First-principles data

DFT (r2SCAN) gives BaAg4F12 (Im-3m) a second-order elastic constant C11 of 146 GPa, a second-order elastic constant C12 of 45.9 GPa and a second-order elastic constant C44 of 17.6 GPa.
Experimentally, CdS (P63mc) has a pressure slope of the gap of 45 meV/GPa and a bulk modulus of 60.7 GPa. DFT (r2SCAN) predicts that rock-salt cadmium sulfide has a dE_g/dP of -0.4 meV/GPa, a calculated ∂Eg/∂(ln V) of 0.03 eV, a calculated change in the smallest direct energy gap per unit volumetric strain of -7.31 eV and a bulk modulus of 82.5 GPa.
r2SCAN+rVV10 predicts that NaAm₅Se₈ (I-4, tetragonal) has an electric field gradient Vzz at Na of 0.54 ×10²¹ V/m², an EFG asymmetry parameter η at the Na site of 0.00, a magnitude of the Na quadrupole coupling constant of 1.36 MHz and a Na NQR frequency ν_NQR (highest line) of 0.681 MHz.
DFT-PBEsol predicts that Rb₂CoF₄ (I4/mmm, tetragonal) (magnetic moments reversed on every other (101) plane) has a volumetric mass density of 4.436 g/cm³ and a mean NN distance of 2.256 angstrom.
r2SCAN+U predicts that Ba₂CoSbO₆ (P-6m2, hexagonal) has a shear modulus of 69 GPa and a Young's modulus of 172 GPa.
r2SCAN with HSE06 band edges predicts that Nd at the Zn position in ZnZrNb₂O₈ (P2, monoclinic) (remark: further charges may be stable) has a number of unpaired electrons outside 4f shells in charge state +1 of 0.00 and a number of unpaired electrons outside 4f shells in charge state 0 of 1.
r2SCAN+rVV10 gives ZnIn2F4 (P21/m) a mh* along b of 0.15 m_e, a valence-band hole effective mass at an angle of 12° to c of 0.45 m_e and a hole effective mass at 12° from the normal to the bc plane of 0.85 m_e.
DFT (r2SCAN) predicts that Ca₄Ga₅As (P2₁/m, monoclinic) has a magnetization M of 0.00 Bohr magnetons per atom.